First-principles data

PdN2O2 [R-3m] / r²SCAN+rVV10 / conduction-band density-of-states effective mass 10 m0 / NC (300 K) 8.4e+20 cm⁻³ / energy difference between the first and second conduction bands 0.67 eV / valence-band hole effective mass 6.6 m0 / hole DOS mass mdh 12 m0 / VB effective density of states at 300 K 1.1e+21 cm⁻³
PtTl₂Rb₂O₆ [C2/m] / r²SCAN shifted to the HSE06 gap / computed blueshift of the absorption onset from the bandgap 0.59 eV / energy at which direct absorption first reaches 10 per micrometre 3.33 eV / direct contribution to the absorption coefficient at 589 nm 0.00 per μm / ideal solar cell efficiency for a 0.5 μm thick absorber with direct absorption only 4.7 %
Pb(001) on SnO(001) / r²SCAN+rVV10 (remark: this method failed a lab check: a work of adhesion's change between two substrates) / work of interfacial separation per unit area 0.28 J/m² / metal–substrate work of adhesion Wa (not exceeding 2σ_metal) 0.28 J/m² / Young's contact angle 114 °
Cr₃Fr₂Se₆ [C2/m] / r²SCAN+rVV10 / DOS at the Fermi level 0.32 per eV per atom
Na₃SrCO₇P [P2₁] / r2SCAN meta-GGA / static k value 9
orthorhombic OsB2 [Pmmn], -2% biaxial strain in the (001) plane / r2SCAN meta-GGA / average volume per atom 9 A^3/atom [experimental value: unstrained OsB2 (Pmmn): volume 9.18 Å³/atom (diffraction)]
Al₃CuIr₂Y₃ [P6̄2m] / TM / electronic density of states near the Fermi level (within about 0.2 eV) 0.536 states/eV per atom
CdB2O4 [Cccm] / SevenNet-l3i5 (machine-learned potential) / lowest Γ-point phonon frequency excluding acoustic modes (imaginary reported as negative) -28.37 cm^-1
double perovskite RuEuSr₂O₆ / r2SCAN meta-GGA / average volume per atom 14 A^3/atom
CsAgO [I4/mmm], Pb substituting for Ag, 1 in 12 / HSE06 hybrid DFT / substitution energy E_sub 0.4 eV
Al₂Zn₆Cu [C2/m] / r2SCAN meta-GGA / DOS at the Fermi level 0.24 per eV per atom
PtZr₂S₆ [P3̄m1], +1% [11̄00] uniaxial strain / r²SCAN+D3(BJ) (remark: without LO-TO splitting) / highest optical phonon frequency at Γ 360 cm^-1
C₉H₁₁AlO₂S [P1̄] / r²SCAN+rVV10 / conduction-band effective mass 4.10 m0
lithium strontium orthosilicate [P3₁21] / r2SCAN meta-GGA / 11 component of the elastic stiffness tensor in Voigt notation 170 GPa / 12 component of the elastic stiffness tensor in Voigt notation 53.6 GPa / 13 component of the elastic stiffness tensor in Voigt notation 55.1 GPa / 33 component of the elastic stiffness tensor in Voigt notation 202 GPa / 44 component of the elastic stiffness tensor in Voigt notation 63.4 GPa / 14 component of the elastic stiffness tensor in Voigt notation 8.3 GPa
Gd₃CdO [R3̄m], -3% [0001] uniaxial strain / DFT (PBEsol) / computed band gap Eg 0.0 eV
CaMgSiO4 [Pnma] / HSE06 hybrid DFT / computed min. direct gap 6.66 eV / computed SOC-corrected band gap 6.66 eV
UBiTe [P4/nmm] / HSE06 hybrid DFT / computed band gap Eg 0.0 eV
TlErSe2 [R-3m] / r²SCAN and r²SCAN+rVV10 / highest infrared-active longitudinal optical mode frequency 201 cm^-1
Ni₄Mn [Cmmm] / r2SCAN meta-GGA / ΔHf -0.2 eV atom⁻¹
V₃ZrO₉ [Cc] / r²SCAN+U / 46 component of the elastic stiffness tensor in Voigt notation 0.7 GPa
ScSiO [R-3m] / HSE06 hybrid DFT / ΔHf -2.2 eV atom⁻¹
Cr₃MoB₄ [Imm2] / r2SCAN meta-GGA / number of 4d electrons per molybdenum atom in filled states 5.1 / DOS-weighted average of E − EF over occupied Mo 4d states -3.94 eV / number of 3d electrons per chromium atom in filled states 5.1 / DOS-weighted average of E − EF over occupied Cr 3d states -2.77 eV / number of 2p electrons per boron atom in filled states 2.5 / DOS-weighted average of E − EF over occupied B 2p states -5.29 eV
Ti2Cr [I4/mmm] / r2SCAN meta-GGA / plasma frequency ωp 2.94 eV / Fermi-surface rms average of vF 3.16 ×10⁵ m/s / ρ0 × λ 18.6 ×10⁻¹⁶ Ω m² / lowest plasma frequency ωp 2.47 eV / maximum plasma frequency 3.16 eV / ρλ along the most favorable axis 16.3 ×10⁻¹⁶ Ω m²
CeCsS₂Cl [P2₁/m] / r²SCAN+rVV10 / ΔHf -2.1 eV atom⁻¹